Simulation summary

| Formula | Space group | observed | Theory | Result |
|---|---|---|---|---|
| LiNbOF4 | C2, No. 5 | - | r²SCAN | density 3.39 g/cm³; energy above competing phases 5 meV/atom; cohesive energy 5.32 eV/atom |
| Ba2HfO4 | I4/mmm | - | r²SCAN | mean electron mass 0.56 electron masses |
| elpasolite Cs2KInF6 | - | - | r²SCAN | static permittivity 8.5 |
| KH | Fm-3m | volume = 23.15 Å³/atom (diffraction) | r²SCAN | volume 22.7 Å³ per atom |